DFT results

RPBE gives rhombohedral ordered K0.5Na0.5I (R-3m, rhombohedral) a softest optical mode frequency at q = 0 (negative if unstable) of 39.08 cm⁻¹. r²SCAN gives Li2BaGeO4 (P63cm) an E_f of -2.38 eV per atom. r²SCAN gives triclinic LiMgH2(BH4) (P-1, triclinic) an E_f of -0.27 eV per atom. r²SCAN gives LiCaCu2As2 (P-3m1) a magnetic moment per atom of 0.00 μB per atom. r²SCAN+rVV10 gives orthorhombic Cs2ZnTe2 (Ibam, orthorhombic) a pressure derivative of the average refractive index (dn/dP) of 31.23 10⁻³ per GPa, a maximum acousto-optic figure of merit M2 for longitudinal waves of 39.29 10⁻¹⁵ s³/kg and a maximum n⁷p²/(ρv) for Brillouin scattering of 454 10⁻⁹ m² s/kg. PBEsol against the same mixture predicts that hexagonal KLi2Be3P3 (P63/mmc, hexagonal) (compare: mixture) has a formation energy with respect to competing phases (PBEsol) of 42 meV per atom. GGA-PBE gives In2ZrF6 (Pnnm) a D_calc of 2.94 g/cm3, an energy above the lowest-energy combination of other phases of -24 meV per atom and a cohesive energy (E_coh) of 4.83 eV per atom. r²SCAN+U predicts that Sr2NiO2Cl2 (I4/mmm) has a D_calc of 4.49 g/cm3 and an energy above the lowest-energy combination of other phases of 6 meV per atom. r²SCAN gives tetragonal CsNaSnTe2 (I-4m2, tetragonal) a D_calc of 4.25 g/cm3 and a cohesive energy (E_coh) of 2.71 eV per atom. r²SCAN predicts that tetragonal LaBi2O4Br (P4/mmm, tetragonal) has an average volume per atom of 18.6 Å³ per atom. r²SCAN+rVV10 with independent particles and HSE06's gap, at long wavelengths predicts that WOBr4 (I4) has an independent-particle birefringence Δn in the long-wavelength limit of 0.498 and an index of refraction n(λ → ∞) at the independent-particle level of 2.65. r²SCAN+U gives monoclinic NiFe3O6 (P21, monoclinic) an E_f of -1.48 eV per atom. GGA-PBEsol gives cubic Ga3Pt (Pm-3n, cubic) a D_calc of 10.81 g/cm3, a mean nearest-neighbor separation of 2.568 Å, a cell parameter a of 4.989 Å and a ⟨dNN⟩ (Ga site, 14-fold coordination) of 2.899 Å. an estimate of Eu²⁺'s light (r²SCAN+U ΔSCF and a learned potential's force constants, scaled to measurement) gives SrAl2S4 (I-42d) a predicted 5d → 4f emission energy Eem of Eu²⁺ of 2.49 eV. WC gives AlB2-type MgB2 (P6/mmm, hexagonal) (10 GPa) a softest optical mode frequency at q = 0 (negative if unstable) of 392.4 cm⁻¹. PET-OMAD-S (machine-learned potential) gives Ti2Sn (P63/mmc) a second-order elastic constant C44 of 45.49 GPa, a νH of 0.296, a longitudinal sound velocity vl (polycrystalline) of 5.251 km s⁻¹, a polycrystalline transverse sound velocity of 2.825 km s⁻¹ and a Debye temperature ΘD from the average sound velocity of 360.5 K. GGA-PBE predicts that GeTa2O6 (Cc) has a D_calc of 7.48 g/cm3, an energy above the lowest-energy combination of other phases of -4 meV per atom and a cohesive energy (E_coh) of 6.78 eV per atom. r²SCAN gives cubic LuAu2In (Fm-3m, cubic) an E_f of -0.73 eV per atom. r²SCAN predicts that KW2O6 (P4/mmm) has a D_calc of 7.26 g/cm3, a cohesive energy (E_coh) of 6.10 eV per atom and a DOS at the Fermi level of 0.16 per eV per atom. BEEF-vdW gives tetragonal Y4MgH6 (I4/mmm, tetragonal) (compare: mixture) a formation energy calculated with the BEEF-vdW functional of -0.547 eV per atom, a σ(ΔEf) over the BEEF-vdW ensemble of 0.098 eV per atom, an ensemble error estimate for the energy with respect to the mixture of competing phases of 4 meV per atom and a fraction of the ensemble in which it is lower in energy than the mixture of competing phases of 0.0 %. r²SCAN predicts that Ca2H3Br (R-3m) has an electronic contribution to the dielectric constant from r2SCAN of 4.52. r²SCAN+rVV10 gives orthorhombic K2Te3 (Pmmn, orthorhombic) a D_calc of 3.95 g/cm3, an energy above the lowest-energy combination of other phases of 41 meV per atom and a cohesive energy (E_coh) of 2.69 eV per atom. r²SCAN predicts that monoclinic Ca2PdTiO6 (P21/m, monoclinic) has an average volume per atom of 11.3 Å³ per atom. HSE predicts that orthorhombic MgInPTe (Pmn21, orthorhombic) has an E_f of -0.64 eV per atom.